compound, symmetry, system, theory, remark, result, measured
Y3Sc3AsS5, #8, -, HISS, -, density of states within about 0.4 eV of the Fermi level 0.364 states/eV per atom; energy of mixing from Sc6AsS5 and Y6AsS5 in the C2/m structure 24.16 meV/atom, -
BaAl2Te4, I422, -, r2SCAN, -, energy of formation -1.07 eV per atom, -
Y6As3TeS2, #12, "neutral Y vacancy (next to 3 As, 1 S and 2 Te), vs. pure elements, 36 atoms/cell", r²SCAN+SOC, doubtful: it includes the strain energy of another functional's geometry, defect formation energy 2.27 eV, -
CaIn2TiO6, #146, 300 K, r2SCAN, -, lattice thermal conductivity 7.6 W/(m K); isotopically pure lattice thermal conductivity 7.6 W/(m K); lattice thermal conductivity in 100 nm grains 4.2 W/(m K); lattice thermal diffusivity 2.9 mm²/s; isochoric heat capacity 2.62 MJ/(m³ K); heat capacity weighted anharmonic linewidth percent of frequency 2.5, -
strontium molybdate(IV), #72, -, r²SCAN+U, -, field gradient Vzz (Sr) -5.97 ×10²¹ V/m²; field gradient's asymmetry (Sr) 0.18; quadrupole coupling size (Sr) 44.0 MHz; highest NQR line (Sr) 7.32 MHz; field gradient Vzz (Mo) -8.02 ×10²¹ V/m²; field gradient's asymmetry (Mo) 0.40, -
PbCuP2O7, #14, -, r²SCAN+U, -, energy above hull 0.0 meV/atom; density 5.28 g/cm³; formation energy with spin-orbit coupling -2.061 eV/atom, -
LaAu2Zn2, I4/mmm, "+1.5% uniaxial strain along [001], other dimensions held", r²SCAN-L, -, density of states within about 0.2 eV of the Fermi level 0.592 states/eV per atom, -
Sr2RhGa, #160, -, PBEsol, -, bulk modulus 27 GPa, -
SrPdBi2O6, #146, -, vdW-DF2, doubtful, hole mass (harmonic mean over directions) 6.929 m_e, -
InB3P2As2, Amm2, -, optB88-vdW, -, volume 16.5 Å³ per atom, -
LiZrO(PO4), C2/c, -, r2SCAN, -, field gradient Vzz (Li) -0.26 ×10²¹ V/m²; field gradient's asymmetry (Li) 0.53; quadrupole coupling size (Li) 0.253 MHz; highest NQR line (Li) 0.132 MHz; field gradient Vzz (Zr) -17.0 ×10²¹ V/m²; field gradient's asymmetry (Zr) 0.25, -
Be3(PO4)2·2H2O, #15, -, r2SCAN, -, isochoric specific heat at 298 K 0.974 J/(g K), -
a-SbSe9, -, -, r²SCAN+rVV10, a learned potential made the glass; this method failed its lab check; its conductivities tend to be low, Allen-Feldman thermal conductivity at 300 K 0.131 W/(m K); thermal diffusivity at 300 K 0.103 mm²/s, -
P6_3/mmc CuS (0001)/C2/m Zn2V2O7 (021) Schottky contact, -, -, r²SCAN+rVV10 with HSE06 band edges, this method failed a lab check: a barrier's change between two metals on one substrate, electron barrier 0.385 eV; hole barrier 3.07 eV, -
Ba2Mg6ZnGa, #166, -, r2SCAN, -, resistivity times mean free path along worst axis 55.5 ×10⁻¹⁶ Ω m², -
CaTi2O5, #59, 600 K, r2SCAN, -, lattice thermal conductivity 3.4 W/(m K); isotopically pure lattice thermal conductivity 3.4 W/(m K); lattice thermal conductivity in 100 nm grains 3.1 W/(m K); lattice thermal diffusivity 1.1 mm²/s; isochoric heat capacity 2.96 MJ/(m³ K); heat capacity weighted anharmonic linewidth percent of frequency 4.1, -
ThRhAs, #129, -, r2SCAN, -, volume 22.6 Å³ per atom, -
Rb2PdI2Cl2, #25, -, r²SCAN+rVV10, -, "electrons per atom (filled shells, Rb 4p) 6.0; band centre from the valence band top (filled shells, Rb 4p) -9.91 eV; electrons per atom (filled shells, Pd 4d) 9.0; band centre from the valence band top (filled shells, Pd 4d) -1.74 eV; electrons per atom (filled shells, I 5p) 5.4; band centre from the valence band top (filled shells, I 5p) -1.58 eV", -
P6_3/mmc Er (0001)/I4/mmm Ba2ZrO4 (001) Schottky contact, -, -, r²SCAN+rVV10 with HSE06 band edges, this method failed a lab check: a barrier's change between two metals on one substrate; 4f levels left out, electron barrier 0.29 eV; hole barrier 4.32 eV, -
Hf3Ni2Pt2As4, Pm, -, r2SCAN, "metallic, and in good metals electrons carry most of the heat", bulk over shear modulus 2.29; longitudinal sound speed 4.11 km/s; transverse sound speed 2.16 km/s; mean sound speed 2.41 km/s; Debye temperature 280 K; minimum lattice thermal conductivity 0.71 W/(m K), -
LiSr3NbO6, #167, -, r²SCAN shifted to the HSE06 gap, -, refractive index at 589 nm (across c) 1.98; refractive index at 589 nm (along c) 1.99, -
HgCdO2, C2/m, holes, r²SCAN + SOC, "The undoped crystal's own electrons and holes change the coefficient by 10 μV/K or more up to 10¹⁸ per cm³ at 900 K, and the second set's often at heavier doping and lower temperature too. Those values hang on the gap, and on giving electrons and holes the same relaxation time. r2SCAN usually makes a gap too narrow. HSE06 gives these bands a gap of 1.97 eV", highest power factor over relaxation time (300 K) 46 ×10¹⁰ W/(m K² s); highest power factor over relaxation time (600 K) 92 ×10¹⁰ W/(m K² s); highest power factor over relaxation time (900 K) 120 ×10¹⁰ W/(m K² s), -
NiAsO4, #109, -, r²SCAN+U and HSE06, -, largest longitudinal e 1.74 C/m²; largest longitudinal d 7.7 pC/N; largest shear d 10.6 pC/N; size of hydrostatic d 3.7 pC/N; largest longitudinal g 44.9 mV m/N; largest thickness coupling k2 4.2 %, -
niobium nitride, #8, -, r2SCAN, -, "density of states within about 0.2 eV of the Fermi level 0.315 states/eV per atom; mean Fermi velocity 2.820 10⁵ m/s; Drude plasma energy (mean over directions) 2.555 eV; resistivity times mean free path, ρλ (mean over directions) 24.34 10⁻¹⁶ Ω m²", "NbN (Fm-3m): plasma energy 9.15 eV (film, Drude-Lorentz fit to a published dielectric function)"
Na2SiAs2, #72, -, HSE06, -, calculated least direct gap 1.63 eV, -
BiSbTe3, #10, pressure: 1 GPa, optB88-vdW, -, lowest optical phonon at the zone centre (negative if imaginary) 33.18 cm⁻¹, -
YWN3, Ama2, "(100) surface, 3.7 Å film", HSEsol, doubtful: it includes the strain energy of another functional's geometry, surface energy 1.31 J/m², -
a-Hf-Zr-Al-O (cation ratio Hf:Zr:Al = 41:32:27), -, -, r²SCAN+rVV10, a learned potential made the glass, electronic dielectric constant 4.16; static dielectric constant 18.1, -
MgYCuZn, F-43m, -, HISS, without LO-TO splitting, top optical phonon 227 cm⁻¹, -
InSb3Te6, P21/m, -, r²SCAN+rVV10, -, bulk over shear modulus 3.32; longitudinal sound speed 2.41 km/s; transverse sound speed 1.12 km/s; mean sound speed 1.26 km/s; Debye temperature 115 K; minimum lattice thermal conductivity 0.25 W/(m K), -
TmTl, Pm-3m, -, r2SCAN, -, wavelength (dip in reflectance) 700 nm; reflectance (dip in reflectance) 60 %, -
NaNiPu2S4, #63, -, r2SCAN, -, states at the Fermi level 0.40 per eV per atom, -